Compound; Symmetry; System; Theory; Result; measured
AgPd6Hf; No. 123; Au on the Pd site (next to 4 Ag and 8 Pd), substitution level 1/24; r2SCAN; "lattice constant a 3.977 Å; lattice constant c 7.970 Å; mean distance from the doped site to its 12 nearest neighbours 2.848 Å; change in volume per atom 0.499 %"; -
Pt5V3; No. 123; -; r2SCAN; "lattice constant a 2.717 Å; lattice constant c 15.53 Å; density 16.34 g/cm³; mean distance to the nearest neighbour 2.652 Å"; -
C12H8O4S4; C2221; -; r2SCAN+D3(BJ); "lattice constant a 3.938 Å; lattice constant b 29.76 Å; lattice constant c 10.25 Å; density 1.904 g/cm³; mean distance to the nearest neighbour 1.262 Å; shortest distance from O to its first shell of neighbours 0.974 Å"; a = 3.999, b = 29.96, c = 10.493 Å (293 K, diffraction, on the paper's own axes)
ordered BeSnP0.5As1.5; No. 5; -; HSE06; "lattice constant a 12.45 Å; lattice constant b 5.549 Å; lattice constant c 5.548 Å; density 4.941 g/cm³; mean distance to the nearest neighbour 2.306 Å; β of the conventional cell 116.3 °"; -
rhombohedral BN; -; (0001) in-plane biaxial strain of -1%; r2SCAN+rVV10; "lattice constant a 2.477 Å; lattice constant c 9.673 Å; density 2.405 g/cm³; mean distance to the nearest neighbour 1.430 Å; shortest distance from B to its first shell of neighbours 1.430 Å; longest distance from B to its first shell of neighbours 1.430 Å"; "unstrained BN (r-BN, R3m): a = 2.504, c = 10 Å (298 K, X-ray structural analysis); unstrained BN (rhombohedral, R3m): density 2.25 g/cm³"
ordered In0.2Al0.8P; No. 8; Se on the P site (site 2 of 5), doped with 10% selenium; r2SCAN; "lattice constant a 13.04 Å; lattice constant b 3.952 Å; lattice constant c 9.662 Å; mean distance from the doped site to its 4 nearest neighbours 2.543 Å; change in volume per atom 0.763 %"; -
GdSi; No. 62; -; r2SCAN; "lattice constant a 7.971 Å; lattice constant b 3.886 Å; lattice constant c 5.776 Å"; a = 7.973, b = 3.858, c = 5.753 Å (diffraction, on the paper's own axes)
Sc2C3N6; No. 167; -; HSE06; "lattice constant a 5.989 Å; lattice constant c 28.81 Å; density 2.337 g/cm³; mean distance to the nearest neighbour 1.391 Å"; -
orthorhombic GeS; Pnma; -; optB88-vdW; "lattice constant a 10.707 Å; lattice constant b 3.686 Å; lattice constant c 4.394 Å"; a = 10.47, b = 3.641, c = 4.297 Å (diffraction, on the paper's own axes)
Fe3Ni; P2/m; -; PBEsol; "lattice constant a 2.432 Å; lattice constant b 3.989 Å; lattice constant c 4.658 Å; density 8.437 g/cm³; mean distance to the nearest neighbour 2.428 Å; β of the conventional cell 99.87 °"; -
InGeTe2; No. 166; [1-100] axis strained uniaxially by -0.5%; r2SCAN; "lattice constant a 4.293 Å; lattice constant c 21.20 Å; density 6.495 g/cm³; mean distance to the nearest neighbour 3.021 Å; shortest distance from Te to its first shell of neighbours 2.997 Å; longest distance from Te to its first shell of neighbours 3.099 Å"; -
Al4PtCuIr2; No. 21; -; r2SCAN; "lattice constant a 5.149 Å; lattice constant b 8.183 Å; lattice constant c 5.217 Å; density 11.35 g/cm³; mean distance to the nearest neighbour 2.573 Å"; -
Ta2Nb5; I4/mmm; -; r2SCAN; "lattice constant a 3.301 Å; lattice constant c 23.13 Å; density 10.89 g/cm³; mean distance to the nearest neighbour 2.855 Å; shortest distance from Nb to its first shell of neighbours 2.852 Å; longest distance from Nb to its first shell of neighbours 2.861 Å"; -
W3VO8; No. 71; -; r2SCAN; "lattice constant a 5.652 Å; lattice constant b 6.816 Å; lattice constant c 6.856 Å; density 9.185 g/cm³; mean distance to the nearest neighbour 1.960 Å; shortest distance from W to its first shell of neighbours 1.961 Å"; -
β-TaLi3O4; -; [100] axis strained uniaxially by -3%; HSE06; "lattice constant a 8.239 Å; lattice constant b 8.591 Å; lattice constant c 9.310 Å; density 5.970 g/cm³; mean distance to the nearest neighbour 1.964 Å; shortest distance from Li to its first shell of neighbours 2.013 Å"; TaLi3O4 (C2/c): a = 8.508, b = 8.516, c = 9.338 Å (diffraction, on the paper's own axes)
ordered GeS1.5Se0.5; No. 8; -; r2SCAN+D3(BJ); "lattice constant a 10.79 Å; lattice constant b 5.919 Å; lattice constant c 6.009 Å"; -
Ge2Si7C; No. 44; -; r2SCAN; "lattice constant a 3.715 Å; lattice constant b 3.753 Å; lattice constant c 26.50 Å; density 3.181 g/cm³; mean distance to the nearest neighbour 2.260 Å"; -
ordered Rb0.5K0.5PbAs; No. 156; -; HSE06; "lattice constant a 4.307 Å; lattice constant c 12.95 Å; density 5.495 g/cm³; mean distance to the nearest neighbour 2.992 Å"; -
Mg3CdSn2O6; P4mm; -; r2SCAN+rVV10; "lattice constant a 3.922 Å; lattice constant c 12.52 Å; density 4.473 g/cm³; mean distance to the nearest neighbour 2.061 Å"; -
ZrVO4F; C2/m; Hf substituting for V, 1 in 4; HSE06; "lattice constant a 9.137 Å; lattice constant b 6.780 Å; lattice constant c 6.545 Å; mean distance from the doped site to its 4 nearest neighbours 1.932 Å; change in volume per atom 3.434 %"; -
C40 NbSi2; -; -; PBE0; "lattice constant a 4.774 Å; lattice constant c 6.562 Å"; a = 4.797 Å (hexagonal)
PtPdB; No. 31; -; r2SCAN; "lattice constant a 3.220 Å; lattice constant b 4.452 Å; lattice constant c 5.419 Å; density 13.35 g/cm³; mean distance to the nearest neighbour 2.121 Å"; -
RuFe2Sc3Si3; No. 38; (001) in-plane biaxial strain of -1.2%; PBEsol; "lattice constant a 3.343 Å; lattice constant b 11.31 Å; lattice constant c 6.775 Å; density 5.601 g/cm³; mean distance to the nearest neighbour 2.466 Å; shortest distance from Sc to its first shell of neighbours 2.610 Å"; -
ordered Ga0.75Al0.25As0.5Sb0.5; No. 8; -; r2SCAN; "lattice constant a 13.89 Å; lattice constant b 4.191 Å; lattice constant c 7.245 Å; density 5.035 g/cm³; mean distance to the nearest neighbour 2.511 Å; β of the conventional cell 100.1 °"; -
Al2Co; No. 139; -; r2SCAN; "lattice constant a 3.007 Å; lattice constant c 8.318 Å; density 4.987 g/cm³; mean distance to the nearest neighbour 2.479 Å"; -
AlAs; -; at p = 3 GPa; PBEsol; "lattice constant a 5.609 Å; density 3.835 g/cm³; mean distance to the nearest neighbour 2.429 Å; shortest distance from As to its first shell of neighbours 2.429 Å; longest distance from As to its first shell of neighbours 2.429 Å; change in volume -3.750 %"; "AlAs (cubic, F-43m) at ambient pressure: a = 5.661 Å (300 K); AlAs (zincblende, F-43m) at ambient pressure: density 3.76 g/cm³"
WAlO4; Cmmm; -; r2SCAN; "lattice constant a 6.333 Å; lattice constant b 6.638 Å; lattice constant c 2.825 Å; density 7.686 g/cm³; mean distance to the nearest neighbour 1.896 Å"; WAlO4 (C2/m): density 7.69 g/cm³ (single crystal)
monazite EuPO4; -; -; revPBE+D3; "lattice constant a 6.409 Å; lattice constant b 6.947 Å; lattice constant c 8.106 Å; cell angle β 126.37 degrees"; b = 6.864 Å (powder X-ray diffraction, on the paper's own axes)
Sr3Ba12P2Te13; No. 42; near configuration; r2SCAN; "lattice constant a 6.965 Å; lattice constant b 20.85 Å; lattice constant c 34.62 Å; shortest distance between the two P atoms 4.761 Å"; -
Cu6AgIr; No. 123; -; r2SCAN; "lattice constant a 3.697 Å; lattice constant c 7.367 Å; density 11.24 g/cm³; mean distance to the nearest neighbour 2.587 Å"; -
InAgAu2Co; No. 156; -; r2SCAN; "lattice constant a 4.437 Å; lattice constant c 5.543 Å; density 11.87 g/cm³; mean distance to the nearest neighbour 2.669 Å"; -
Mn4ZrCaSi4; No. 123; Sc on the Zr site, substitution level 1/4; r2SCAN; "lattice constant a 3.825 Å; lattice constant c 10.52 Å; mean distance from the doped site to its 16 nearest neighbours 3.074 Å; change in volume per atom 0.287 %"; -